Simulation summary

formula & space group & theory & frequency of the lowest-lying optic mode at the Brillouin-zone centre (r²SCAN, imaginary taken as negative) [cm^-1] & highest optical phonon frequency at the Gamma point calculated with r2SCAN without LO/TO splitting [cm^-1] & min. cell-doubling phonon freq. (r2SCAN, imaginary as negative) [cm^-1] & largest imaginary phonon frequency (r2SCAN, given as negative, 0 if none) [cm^-1] & upper limit of the r2SCAN phonon spectrum [cm^-1] & avg. phonon freq. (DFT, r2SCAN) [cm^-1] & experiment \\
\hline
ZnO & F-43m & r²SCAN, harmonic & 390 & 390 & 86 & 0 & 563 & 319 & ZnO (P63mc): highest zone-centre phonon = 552 cm⁻¹ (the silent B1 mode, at 10 K, by inelastic neutron scattering, on a single crystal) \\
AlAs$_{2}$Tl & I-42d, tetragonal & r²SCAN, harmonic & 44 & 354 & 34 & 0 & 368 & 176 & - \\
BeSO$_{4}$ (beryllium sulphate) & R-3, rhombohedral & r²SCAN+rVV10, harmonic & 119 & 1258 & 26 & 0 & 1372 & 599 & - \\